First-principles data

r2SCAN predicts that Co13Pd4B2 [Cmmm] has an atomic volume of 11.5 Å^3/atom. r2SCAN+rVV10 predicts that PaU3MoRe [P3m1] has an atomic volume of 18.3 Å^3/atom. rev-vdW-DF2 predicts that MoSn3S4Se4 [P3m1] has an atomic volume of 23.4 Å^3/atom. r2SCAN predicts that Sc3NbMn8 [P1] has an atomic volume of 16.3 Å^3/atom. r2SCAN gives RhZnGa4 [I4/mcm] an atomic volume of 16.2 Å^3/atom. PET-OMat-S (machine-learned potential) gives LaFeO3 [Imma] an atomic volume of 12.5 Å^3/atom. In experiments on LaFeO3 (Pnma), the volume is 12.11 Å³/atom (diffraction). r2SCAN+rVV10 gives Pb2VO2(SeO3)2Cl [P2_1] an atomic volume of 15.4 Å^3/atom. Experiment gives it a volume of 15.75 Å³/atom (293 K, diffraction). PBEsol predicts that Sc2VNiOs4B2 [P4/mbm] has an atomic volume of 12.6 Å^3/atom. PET-OMat-S (machine-learned potential) predicts that Ba3GeAlSn2 [Imm2] (-4.5% axial strain in the [100] direction) has an atomic volume of 34.8 Å^3/atom. r2SCAN gives Sc12NbC7 [R-3] an atomic volume of 16.5 Å^3/atom. r2SCAN gives Ni5B2 [C2/c] an atomic volume of 9.1 Å^3/atom. PBEsol predicts that Ba2MnZnO2SeS [P3m1] (spins ferromagnetic) has an atomic volume of 21.9 Å^3/atom. HSE06 predicts that CrB-type LaGa has an atomic volume of 28.4 Å^3/atom. N12 predicts that CaAc2O4 [I4/mmm] has an atomic volume of 16.6 Å^3/atom. r2SCAN gives YAu2GaAl [P4/nmm] an atomic volume of 19.5 Å^3/atom. r2SCAN+U+rVV10 predicts that Cs2KCr2Br7 [I4/mmm] has an atomic volume of 32.2 Å^3/atom. PBEsol gives In3SbSe2 [I4/mmm] (+1.6% uniaxial strain along [110]) an atomic volume of 25.7 Å^3/atom. r2SCAN+rVV10 predicts that Rb3Ca2SnCl9 [P-3m1] has an atomic volume of 31.5 Å^3/atom. r2SCAN gives Ge6SiC [R3m] (+1% uniaxial strain along [0001]) an atomic volume of 19.8 Å^3/atom. HSE03 gives Ti4CuZn [P4/mmm] an atomic volume of 15.8 Å^3/atom. r2SCAN gives AgCu2TaS4 [P-42m] an atomic volume of 22.9 Å^3/atom. r2SCANh predicts that Mo2O3 [R-3c] has an atomic volume of 10.7 Å^3/atom. r2SCAN+rVV10 predicts that Sr4Ag [Fmmm] has an atomic volume of 43.8 Å^3/atom. r2SCAN predicts that Ti6GaC4 [Cmcm] has an atomic volume of 11.9 Å^3/atom.